Simulation summary

hexagonal CsGe3TaO9 (P-6c2, #188); r²SCAN; hull distance 0.0 meV per atom; energy of cohesion 5.49 eV atom⁻¹; D_calc 4.94 g cm⁻³; ΔHf (incl. SOC) -2.217 eV atom⁻¹
BaMgBiH (P4/nmm), wavelength: 980, thickness: 1000, diameter: 20, bias: 1, gap: HSE06, bands: hse06; a photodiode's simulation (drift-diffusion, with HSE06's gap and carriers and r²SCAN's spectrum); PD bandwidth 4.52 GHz; quantum efficiency η at λ = 980 nm 68 %; bandwidth-efficiency product 3.09 GHz; photocurrent density at saturation 746.3 A/cm²
rhombohedral TiBr2 (R3m, #160); rVV10; lowest optical phonon frequency at Γ (imaginary shown as negative) 115.0 cm-1
orthorhombic Ba2GeS3F2 (Pnma, #62); r²SCAN; rms atomic displacement of barium per Cartesian direction at 298 K 0.096 angstrom; rms atomic displacement of germanium per Cartesian direction at 298 K 0.094 angstrom; rms atomic displacement of sulfur per Cartesian direction at 298 K 0.109 angstrom; rms atomic displacement of fluorine per Cartesian direction at 298 K 0.113 angstrom
orthorhombic K5RhO4F2 (Amm2, #38); r²SCAN shifted to the HSE06 gap; refractive index extrapolated to infinite wavelength 1.69; electronic part of the relative permittivity (εel) 2.86; index of refraction n for 589 nm light 1.77; long-wavelength birefringence 0.052; birefringence (λ = 589 nm) 0.082; threshold energy for direct absorption of 1 per micrometer 2.64 eV
CsTmS2 (R-3m), Mg on Tm's site; r²SCAN+rVV10 with HSE06 band edges; ZPL of the conduction-band-to-defect transition (initial charge state 0) 2.41 eV; relaxation energy E_rel (electron capture, initial charge 0) 0.79 eV; average phonon energy ⟨ħω⟩ for electron trapping at a defect of charge 0 26 meV; Huang–Rhys factor (lower bound) for electron capture in the 0 charge state 30.6; classical barrier for nonradiative electron capture in the 0 charge state 0.83 eV; vertical emission energy for radiative electron capture by the 0 state 1.62 eV
rhombohedral Ti3Si4C7 (R3m, #160); r²SCAN+D3(BJ) (remark: doubtful); electron band mass 0.79 m_e
cubic V4N (Pm-3m, #221), -1% biaxial strain in the (110) plane; r²SCAN; mean atomic volume 12.0 Å³ per atom
monoclinic Tm4Ni2InGe4 (C2/m, #12); r²SCAN; plasma frequency 2.53 eV; rms Fermi velocity ⟨v_F²⟩^(1/2) 4.14 ×10⁵ m/s; ρλ 33.7 ×10⁻¹⁶ Ω m²; smallest intraband plasma frequency 2.12 eV; plasma frequency along the direction where it is highest 2.92 eV; product of bulk resistivity and mean free path (ρ0λ) along the optimal axis 26.4 ×10⁻¹⁶ Ω m²
L12 Ti3Al (Pm-3m, #221); r²SCAN; incompressibility 109 GPa; vs experimental value: Ti3Al (P63/mmc): bulk modulus = 113 GPa
rhombohedral perovskite-structured LaAlO3 (10−10) covered by Pt (001); r²SCAN+rVV10 (remark: this method failed a lab check: a work of adhesion's change between two substrates); interfacial cleavage energy 1.30 J/m2; adhesion energy Wad (capped at twice the metal's surface energy) 1.30 J/m2; Young's contact angle 119 deg
rhombohedral Ba2FeIr3O12 (R-3m, #166); r²SCAN; ⟨q_Bader⟩(Ba) 1.70 e; ⟨q_Bader⟩(Fe) 1.97 e; ⟨q_Bader⟩(Ir) 2.13 e; ⟨q_Bader⟩(O) -0.98 e
CuPtSbSe3 (P212121); r²SCAN; number of electrons in occupied 3d states per Cu atom 9.7; centre of gravity of the occupied Cu 3d states with respect to the top of the valence band -2.09 eV; number of electrons in occupied 5d states per Pt atom 8.8; centre of gravity of the occupied Pt 5d states with respect to the top of the valence band -3.25 eV; number of electrons in occupied 5s states per Sb atom 1.9; centre of gravity of the occupied Sb 5s states with respect to the top of the valence band -8.78 eV
tetragonal VPd6In (P4/mmm, #123), substitutional Ti on the vanadium site, 1 in 4; PBEsol; DOS within ~0.4 eV of EF 0.657 states/eV per atom; total spin moment per cell 0.000 μB; maximum site-projected spin moment 0.001 μB
rhombohedral ScWC2 (R-3m, #166); r²SCAN; G-modulus 197 GPa; E 476 GPa; Poisson ratio 0.21; D_calc 9.46 g cm⁻³; inverse volume compressibility 270 GPa; elastic anisotropy (universal index) 0.15
monoclinic Tl4As2S5 (Cm, #8); r²SCAN+rVV10; G-modulus 7 GPa; E 19 GPa
rhombohedral Zr3O2 (R-3c, #167); r²SCAN; D(EF) 0.16 per eV per atom
hexagonal Zr2CuAl3 (P6_3/mmc, #194); r²SCAN; enthalpy of formation -0.56 eV atom⁻¹
orthorhombic Hf3Zr2Sn (Cmmm, #65); r²SCAN; absorption cross section per unit volume of a small sphere in water from 400 to 700 nm 14 μm²/μm³; absorption cross section per unit volume of a small sphere in water from 700 to 1350 nm 4.7 μm²/μm³
VInAsF6 (P3); HSE06; lowest optical phonon frequency at Γ (imaginary shown as negative) 78.32 cm-1
tetragonal K3SiF7 (P4/mbm, #127); r²SCAN; electron band mass 0.54 m_e
cubic Pd (111)/rhombohedral SrZrN2 (10-14) interface; r²SCAN+rVV10 (remark: this method failed a lab check: work of separation); work of separation (WoS) 1.95 J/m2
β-AuSe, hole carriers; HSE06 + SOC; thermopower at 300 K for a doping level of 1e+18 cm⁻³ 119 uV/K; thermopower at 300 K for a doping level of 1e+19 cm⁻³ 249 uV/K; thermopower at 300 K for a doping level of 1e+20 cm⁻³ 120 uV/K; thermopower at 300 K for a doping level of 1e+21 cm⁻³ 35 uV/K
tetragonal CsLiHgTe2 (I-4m2, #119), substitutional Ba on the Cs site; HSE06; charge-state transition level (+/0) referenced to the VBM 1.49 eV; charge-state transition level (+/0) under the CBM 0.01 eV
triclinic La10Bi8O27 (P1, #1); r²SCAN; calculated energy gap 1.64 eV
Cr4OF11 (P-1); r²SCAN+U; absolute difference between majority- and minority-spin VBM energies 2.03 eV; spin splitting between the conduction band edges 2.27 eV
tetragonal Mn2Pd9Au (P4/mmm, #123); r²SCAN; calculated energy gap 0.00 eV
Th (Fm-3m); PBEsol + SOC; unscreened plasma frequency 6.7 eV; r.m.s. band velocity at the Fermi level 0.64 ×10⁶ m/s; DOS at EF summed over both spin channels 1.23 per eV per atom; electron–phonon coupling constant λ 0.48; transport EPC parameter 0.43; phonon energy at which the cumulative transport electron-phonon coupling reaches half its total 9.4 meV
FeSeS (P213); r²SCAN; electron band mass 0.38 m_e
NH4Fe(HAsO4)2 (P-1); r²SCAN+U; hull distance 94 meV per atom; D_calc 3.30 g cm⁻³
Au5Hg8 (I-43m), (110) surface; r²SCAN (remark: perhaps lowered by a distortion); surface energy σ 0.23 J/m2
BNH2Br2 (Cmc21); r²SCAN+rVV10; mean atomic volume 16.5 Å³ per atom